When NbMn2 (P63/mmc) is calculated with vdW-DF2, the lattice constant a is 4.905 Å and the lattice constant c is 8.078 Å. Experiment gives it a = 4.86, c = 7.96 Å (MgZn2 type (C14)).

We ran HSE06 on tetragonal BaC₂ (I4/mmm) and found that its lattice constant a is 4.377 Å and its lattice constant c is 7.216 Å. In experiments on it, a = 4.41, c = 7.07 Å (CaC2 type).

When BaRuNi3O8 (R-3m) is calculated with r2SCAN, the lattice constant a is 5.795 Å, the lattice constant c is 18.83 Å, the density is 4.934 g/cm³ and the mean distance to the nearest neighbour is 1.974 Å.

We ran r2SCAN on CoSiTi (Pnma) and found that its lattice constant a is 6.099 Å, its lattice constant b is 3.693 Å, its lattice constant c is 6.821 Å, its density is 5.831 g/cm³, its mean distance to the nearest neighbour is 2.380 Å and its shortest distance from Si to its first shell of neighbours is 2.268 Å. When CoSiTi (Pnma) is measured, a = 6.1 Å (powder, Guinier X-ray diffraction, on the paper's own axes).

We ran r2SCAN on Pd₄W (I4/m) and found that its lattice constant a is 6.224 Å, its lattice constant c is 3.838 Å, its density is 13.61 g/cm³, its mean distance to the nearest neighbour is 2.718 Å and its mean distance from Pd to its 12 nearest neighbours is 2.764 Å.

When beta-F₂Pb is calculated with r2SCAN, the lattice constant a is 5.921 Å. Experiment gives it a = 5.951 Å (cubic, single crystal).

When L12 LuPd₃ is calculated with PBEsol, the lattice constant a is 4.021 Å. In the lab, it shows a = 4.029 Å (diffraction).

When MoO₈SiY₂ (I-4) (+2.4% (001) biaxial strain) is calculated with r2SCAN, the lattice constant a is 5.153 Å, the lattice constant c is 10.80 Å, the density is 4.979 g/cm³, the mean distance to the nearest neighbour is 1.829 Å, the shortest distance from Mo to its first shell of neighbours is 1.784 Å and the longest distance from Mo to its first shell of neighbours is 1.784 Å.